Formula & Space group & Method & Result & experimental value \\
\hline
N1 Nb4 Re2 & #227 & DFT-r2SCAN & shear modulus 88 GPa; Young's modulus 238 GPa & - \\
Co7 Ge2 & #12 & DFT-r2SCAN & shear modulus 75 GPa; Young's modulus 198 GPa & - \\
As4 Mn1 Pd3 Sr2 & #115 & DFT-r2SCAN & shear modulus 32.5 GPa; Young's modulus 86.5 GPa; Poisson ratio 0.33; density 6.99 g/cm³; hydrostatic bulk modulus 86.2 GPa; universal anisotropy index 0.22 & - \\
Al3 Pd12 Ta1 & #123 & DFT-r2SCAN & shear modulus 69.7 GPa; Young's modulus 186 GPa; Poisson ratio 0.34; density 10.9 g/cm³; hydrostatic bulk modulus 188 GPa; universal anisotropy index 1.2 & - \\
Ba6 O12 Ru2 Zn1 & #12 & DFT-r2SCAN & shear modulus 46.5 GPa; Young's modulus 121 GPa; Poisson ratio 0.30; density 6.49 g/cm³; hydrostatic bulk modulus 99.4 GPa; universal anisotropy index 0.12 & - \\
Mg4 Pt1 Zn1 & #216 & DFT-r2SCAN & shear modulus 26.3 GPa; Young's modulus 68.1 GPa; Poisson ratio 0.29; density 5.26 g/cm³; hydrostatic bulk modulus 55.2 GPa; universal anisotropy index 0.70 & - \\
MoTe2O7 & P21/c & DFT-r2SCAN & shear modulus 23 GPa; Young's modulus 55 GPa & - \\
O1 Ti3 & #149 & DFT-r2SCAN & shear modulus 75.5 GPa; Young's modulus 197 GPa; Poisson ratio 0.30; density 4.90 g/cm³; hydrostatic bulk modulus 166 GPa; universal anisotropy index 1.6 & - \\
Hg2 In4 Mn1 Sn2 & #10 & DFT-r2SCAN & shear modulus 13 GPa; Young's modulus 35 GPa & - \\
O14 S2 Sm2 Te2 Zn1 & #2 & DFT-r2SCAN & shear modulus 26.1 GPa; Young's modulus 66.1 GPa; Poisson ratio 0.26; density 5.10 g/cm³; hydrostatic bulk modulus 40.0 GPa; universal anisotropy index 2.5 & - \\
Hg1 K1 S3 Sb1 & #15 & r2SCAN+rVV10 & shear modulus 11.1 GPa; Young's modulus 28.6 GPa; Poisson ratio 0.28; density 4.80 g/cm³; hydrostatic bulk modulus 21.2 GPa; universal anisotropy index 1.3 & - \\
C5 Hf6 N1 & #12 & DFT-r2SCAN & shear modulus 206 GPa; Young's modulus 485 GPa; Poisson ratio 0.18; density 12.8 g/cm³; hydrostatic bulk modulus 253 GPa; universal anisotropy index 0.00 & - \\
As1 Pd2 & #36 & DFT-r2SCAN & shear modulus 31.6 GPa; Young's modulus 87.6 GPa; Poisson ratio 0.38; density 10.2 g/cm³; hydrostatic bulk modulus 118 GPa; universal anisotropy index 1.5 & As1 Pd2 (palladoarsenide, P2/m): density = 10.54 g/cm³ (X-ray density) \\
La2 Mg16 Zn1 & #160 & DFT-r2SCAN & shear modulus 31.5 GPa; Young's modulus 75.0 GPa; Poisson ratio 0.19; density 2.64 g/cm³; hydrostatic bulk modulus 40.7 GPa; universal anisotropy index 0.06 & - \\
Ca1 Pt6 Sc5 & #65 & DFT-r2SCAN & shear modulus 39.4 GPa; Young's modulus 107 GPa; Poisson ratio 0.36; density 10.9 g/cm³; hydrostatic bulk modulus 131 GPa; universal anisotropy index 0.25 & - \\
O7 Te1 Th1 W1 & #14 & DFT-r2SCAN & shear modulus 44.3 GPa; Young's modulus 116 GPa; Poisson ratio 0.31; density 8.01 g/cm³; hydrostatic bulk modulus 99.8 GPa; universal anisotropy index 0.37 & - \\
Cs2TiCl6 & Fm-3m & r2SCAN+rVV10 & shear modulus 8.3 GPa; Young's modulus 21.3 GPa; Poisson ratio 0.28; density 3.34 g/cm³; hydrostatic bulk modulus 16.0 GPa; universal anisotropy index 0.45 & density = 3.28 g/cm³ (298 K) \\
Ba2 F6 Ni1 & #164 & r2SCAN+U & shear modulus 37.7 GPa; Young's modulus 97.9 GPa; Poisson ratio 0.30; density 5.76 g/cm³; hydrostatic bulk modulus 81.0 GPa; universal anisotropy index 0.08 & - \\
MgHgAs8 & P21 & DFT-r2SCAN & shear modulus 21 GPa; Young's modulus 54 GPa & - \\
Pd8Cu2Bi & C2/m & DFT-r2SCAN & shear modulus 41.4 GPa; Young's modulus 114 GPa; Poisson ratio 0.38; density 11.8 g/cm³; hydrostatic bulk modulus 163 GPa; universal anisotropy index 1.5 & - \\
ordered Mg0.5Hg0.25Zn0.25S & #121 & DFT-r2SCAN & shear modulus 22.1 GPa; Young's modulus 59.5 GPa; Poisson ratio 0.34; density 4.07 g/cm³; hydrostatic bulk modulus 63.3 GPa; universal anisotropy index 1.1 & - \\
Cu2HgSe2S & Cmc21 & DFT-r2SCAN & shear modulus 14 GPa; Young's modulus 40.1 GPa & - \\
germanium nitride & #220 & DFT-r2SCAN & shear modulus 112 GPa; Young's modulus 284 GPa; Poisson ratio 0.27; density 5.77 g/cm³; hydrostatic bulk modulus 206 GPa; universal anisotropy index 1.1 & Ge3N4 (Fd-3m): bulk modulus = 295 GPa (powder, high-pressure equation of state); Ge3N4 (phase not stated): density = 5.24 g/cm³ (298 K); Ge3N4 (γ, spinel, Fd-3m): shear modulus = 141 GPa (nanoindentation) \\
Sr2AgGe & P21/m & DFT-r2SCAN & shear modulus 20.1 GPa; Young's modulus 50.6 GPa; Poisson ratio 0.26; density 4.85 g/cm³; hydrostatic bulk modulus 34.7 GPa; universal anisotropy index 0.25 & - \\
pyrophanite (MnTiO3) & R-3 & r2SCAN+U & shear modulus 69 GPa; Young's modulus 183 GPa & - \\
Te5 Tm1 & #63 & r2SCAN+rVV10 & shear modulus 10 GPa; Young's modulus 27 GPa & - \\
Li2 N1 O15 Sb8 Sc1 Zr1 & #5 & r2SCAN+rVV10 & shear modulus 20 GPa; Young's modulus 54 GPa & - \\
aluminum antimonide & #223 & r2SCAN+rVV10 & shear modulus 18 GPa; Young's modulus 46 GPa & AlSb (F-43m): Young's modulus = 83 GPa (polycrystal, 298 K); AlSb (zincblende, F-43m): shear modulus = 31.1 GPa (isotropic polycrystal average) \\
Au4 In2 La1 & #139 & DFT-r2SCAN & shear modulus 29.3 GPa; Young's modulus 80.4 GPa; Poisson ratio 0.37; density 13 g/cm³; hydrostatic bulk modulus 102 GPa; universal anisotropy index 0.93 & - \\
Mg2 S1 Se2 Zn1 & #36 & DFT-r2SCAN & shear modulus 21 GPa; Young's modulus 57 GPa & - \\
C1 Ca1 Co1 & #14 & DFT-r2SCAN & shear modulus 45.2 GPa; Young's modulus 119 GPa; Poisson ratio 0.32; density 4.29 g/cm³; hydrostatic bulk modulus 100 GPa; universal anisotropy index 1.8 & - \\
Co1 Ni5 & #187 & DFT-r2SCAN & shear modulus 96.1 GPa; Young's modulus 251 GPa; Poisson ratio 0.31; density 9.23 g/cm³; hydrostatic bulk modulus 218 GPa; universal anisotropy index 0.47 & - \\